First-principles data

formula & symmetry & case & theory & V/N [Å3/atom] & experiment \\
\hline
Ag2 Cl1 Cs1 F2 & P2$_1$/m, #11 & - & r²SCAN+rVV10 & 23 & - \\
In1 K1 Se2 & Pbca, #61 & - & r2SCAN & 33 & In1 K1 Se2 (C2/c): volume = 31.17 Å³/atom (diffraction) \\
BaPdCu2Ga4 & R-3m & - & r2SCAN & 19 & - \\
Bi2 Ca4 O9 & P$\bar{3}$c1, #165 & - & r2SCAN & 14 & - \\
Al1 Si4 Y4 & C2/m, #12 & - & r2SCAN & 21 & - \\
B1 P1 Si2 & I$\bar{4}$2d, #122 & at 2 GPa & r2SCAN & 15 & - \\
Bi1 La1 O3 & R$\bar{3}$, #148 & - & r2SCAN & 17 & - \\
Mg3 O4 Zn1 & P3m1, #156 & -1% uniaxial strain along [0001] & PBEsol & 12 & - \\
Fr1 I1 O6 Pt1 & P312, #149 & - & r2SCAN & 18 & - \\
Br6 Cd1 Cs1 Y1 & P312, #149 & - & r²SCAN+rVV10 & 40 & - \\
KCu4Bi3 & P4/mmm & - & WC & 22 & - \\
Al2STe2 & Imm2 & - & PET-OMat-S (machine-learned potential) & 30 & - \\